How well do first-principles methods describe rhombohedral Bi2Te3?

Transverse speed of sound. Calculations give 1.51 km/s with optB88-vdW, 1.58 km/s with rVV10, 1.61 km/s with vdW-DF-cx, 1.55 km/s with optB86b-vdW, 1.55 km/s with r2SCAN+rVV10, 1.17 km/s with BEEF-vdW, 1.65 km/s with PBEsol, 1.21 km/s with PBE, 1.55 km/s with r2SCAN+D3, 1.36 km/s with LAK, 1.71 km/s with PBE+D3, 1.58 km/s with vdW-DF3-opt2, 1.26 km/s with r²SCAN and 1.74 km/s with LDA. Experiment gives 1.55 km/s (polycrystal, 300 K, resonant ultrasound).

Density. Calculations give 7.607 g/cm³ with r2SCAN+D3(BJ), 7.59 g/cm³ with r2SCAN+rVV10, 7.719 g/cm³ with HSE06+D3, 7.31 g/cm³ with HSE06, 7.33 g/cm³ with r2SCANh, 7.84 g/cm³ with vdW-DF-cx, 7.66 g/cm³ with optB86b-vdW, 7.62 g/cm³ with rev-vdW-DF2, 7.28 g/cm³ with r²SCAN, 7.39 g/cm³ with optB88-vdW, 7.59 g/cm³ with r2SCAN+D3, 7.59 g/cm³ with r2SCAN+U+rVV10 and 7.5 g/cm³ with r2SCAN+D4. Experiment gives 7.73 g/cm³ (298 K).

Cohesive energy. Calculations give 2.67 eV/atom with diffusion Monte Carlo, on the r2SCAN+rVV10 structure, 2.59 eV/atom with RPA, on the r2SCAN+rVV10 structure, 2.79 eV/atom with r2SCAN+rVV10, 2.59 eV/atom with the RPA on formation and cohesion (on r2SCAN's orbitals), 2.55 eV/atom with r²SCAN and 2.76 eV/atom with AFQMC, on the r2SCAN+rVV10 structure. Measurements give 2.34 eV per atom (heats of formation).

Grüneisen parameter at 300 K. Calculations give 0.93 with r2SCAN+rVV10 and 0.92 with r2SCAN+rVV10, quasi-harmonic to first order. Experiment gives 1.5 (polycrystal, 295 K, thermodynamic) and 1.6 (average over Brillouin zone).

Electronic dielectric constant. Calculations give 26.5 with r2SCAN+rVV10 with independent particles and r2SCAN+rVV10's gap, on the r2SCAN+rVV10 structure, 25.2 with HSEsol, 24.24 with r2SCAN+rVV10 and r2SCAN, 24.2 with r2SCAN, on the r2SCAN+rVV10 structure, 24.2 with r2SCAN and r2SCAN+rVV10, 24.1 with r2SCAN+D3, 24.7 with r2SCAN+rVV10 shifted to the HSE06 gap, 30.7 with HSE06+D3, 22.88 with r²SCAN, 24.7 with r2SCAN+rVV10 with independent particles and HSE06's gap, on the r2SCAN+rVV10 structure, 24.2 with PBE, 23 with r2SCAN, on the r2SCAN+D4 structure and 24.4 with r2SCAN+rVV10 with independent particles and G0W0's gap, on the r2SCAN+rVV10 structure. In the lab it is 85 (single crystal, in the basal plane, infrared optics) and 50 (single crystal, along c, infrared optics).

Static dielectric constant. Calculations give 74.6 with r2SCAN+D3, 86.7 with HSE06+D3, 74.1 with r2SCAN+rVV10, 73.9 with r²SCAN, 74.1 with r2SCAN and r2SCAN+rVV10, 81.2 with HSEsol, 73.4 with r2SCAN+D4 and 69.9 with PBE. Measurements give 75 (along c) and 360 (in the basal plane, 298 K, free-carrier (Drude) part separated, infrared reflectance oscillator fit).

Heat capacity at 300 K. Calculations give 124.5 J/(K mol Bi2Te3) with r2SCAN+rVV10, quasi-harmonic to first order, at constant pressure, with the electrons' part, if any and 124.5 J/(K mol Bi2Te3) with r2SCAN+rVV10. In the lab it is 28.8 cal/(mol K) (heat capacity, 298 K) and 120.4 J/(mol K) (heat capacity).

Electron mass. Calculations give 0.145 m_e with HLE17, 0.09 m_e with LDA, 0.094 m_e with PBEsol, 0.124 m_e with HISS, 0.16 m_e with HSE06 with spin-orbit coupling where it matters, over all directions, 0.123 m_e with r²SCAN, 0.121 m_e with r2SCAN+rVV10, 0.16 m_e with HSE06 with spin–orbit coupling, 0.09 m_e with LDA (VWN), 0.123 m_e with r2SCAN+D3(BJ), 0.117 m_e with HSE06+D3 and 0.125 m_e with r2SCAN+D4. Experiment gives 0.58 m_e (tetradymite, density-of-states).

C44. Calculations give 7.9 GPa with r2SCANh, 36.2 GPa with LDA, 22.6 GPa with rev-vdW-DF2, 27.3 GPa with vdW-DF-cx, 19.1 GPa with HSEsol, 22.5 GPa with optB86b-vdW, 29.3 GPa with PBEsol, 7.1 GPa with r²SCAN, 7.3 GPa with PBE, 19.2 GPa with optB88-vdW, 19.5 GPa with r2SCAN+rVV10, 9.7 GPa with LAK, 5.2 GPa with PBE0 and 19 GPa with r2SCAN+D3. In the lab it is 25 GPa (Brillouin scattering near the c axis).

Direct gap. Calculations give 0.34 eV with LDA, 0.17 eV with r2SCAN+rVV10, corrected for spin-orbit coupling, 0.70 eV with r2SCAN+U+rVV10, 0.83 eV with LAK, on the r2SCAN+rVV10 structure, 0.90 eV with r²SCAN, 0.88 eV with GW (G₀W₀@r2SCAN), 0.58 eV with PBE, 0.86 eV with HSE06, 0.90 eV with QSGW with the vertex, on the r2SCAN+rVV10 structure, 0.19 eV with HSE06 with spin-orbit coupling, on the r2SCAN+rVV10 structure, 0.76 eV with QSGW with the vertex, 0.26 eV with PBEsol, 0.65 eV with sX-LDA and 0.93 eV with HLE16. Measurements give 0.18 eV (smallest direct gap).